Simulation summary

crystal & space group & case & theory & remark & result & experiment \\
\hline
L12 TaRh$_3$ & - & - & r2SCAN & - & atomic volume 14.4 Å3/atom & volume = 14.38 Å³/atom (diffraction) \\
Ru$_3$OsAl$_4$ & Im$\bar{3}$m & - & PET-OMAD-S (machine-learned potential) & - & bulk modulus K 213 GPa & - \\
CaInBr3 & Cmcm & - & r2SCAN & - & formation energy from the elements -1.70 eV/atom & - \\
GaBP$_2$ & P$\bar{4}$m2 & -1.5% biaxial strain parallel to (001) & rSCAN & - & atomic volume 15.5 Å3/atom & - \\
MgZnO$_2$ & R3m & - & PBE & - & computed direct gap E$_g$,dir 1.728 eV & MgZnO2 (alloy, P63mc): band gap = 4.5 eV (film) \\
zinc-blende ZnS & F-43m & -1.6% uniaxial strain along [111] & PW91 & - & atomic volume 20.0 Å3/atom & unstrained ZnS (F-43m): volume = 19.78 Å³/atom (diffraction) \\
Br$_5$Cl & C2 & - & r2SCAN+D4 & - & crystal density 3.74 g/cm3 & - \\
MgSc$_6$S$_8$ & R3m & - & r2SCAN & - & computed E$_g$ 0.00 eV & - \\
NaSn3SbTe5 & R3m & - & r2SCAN+rVV10 & - & crystal density 5.95 g/cm3; formation energy with respect to competing phases 2 meV per atom; cohesive energy 3.07 eV/atom & - \\
Ti$_2$Os & P$\bar{3}$m1 & - & r2SCAN & - & ω$_p$,min over all directions 3.91 eV; ω$_p$ (maximum over directions) 4.06 eV; rms Fermi velocity 3.18 10⁵ m/s; resistivity scaling figure of merit ρ$_0$ × λ 11.6 10⁻¹⁶ Ω m²; resistivity × electron MFP, best axis 11.2 10⁻¹⁶ Ω m²; resistivity scaling figure of merit ρ$_0$ × λ (worst axis) 12.4 10⁻¹⁶ Ω m² & - \\
CdZn$_2$SeTe$_2$ & I$\bar{4}$m2 & - & PET-OMat-S+D3(BJ) (machine-learned potential) & - & lowest optical phonon frequency at Γ (imaginary shown as negative) 41.73 cm^-1 & - \\
Mo$_2$SSe$_3$ & Pmn2$_1$ & ε$_{biax}$ = -2.4% in the (001) plane, all other strains zero & optB88-vdW & doubtful & electron effective mass m* 0.50 m_0 & - \\
BaMgAsF & P4/nmm & - & HSE06 & - & computed lowest direct bandgap 2.20 eV & - \\
phosphorus-doped ZnTe (10^17.5 cm⁻³) codoped with sulfur (10^17.5 cm⁻³) and grown at T = 1000 °C with anion share 1 & - & - & r2SCAN & - & log10 of the free hole concentration p in cm⁻³ 19.47; acceptor depth 0.0447 eV; compensating charge density (log10 of the value in cm⁻³) 14.66; dopant supersaturation -0.490 eV & - \\
RaHgTeS & Cmc2$_1$ & - & r2SCAN with independent particles and vdW-DF-cx's gap & - & ion-clamped dielectric constant within the independent-particle approximation (IPA) 9.05; polarization anisotropy of the absorption onset 0.50 eV & - \\
chalcopyrite silver gallium sulfide & - & Ag-site Cd (CdAg), 12.5% Cd doping & PBEsol & - & a-axis lattice constant 5.678 Å; average nearest-neighbor distance at the 4-coordinate dopant site 2.545 Å; change in cell volume per atom 1.837 % & - \\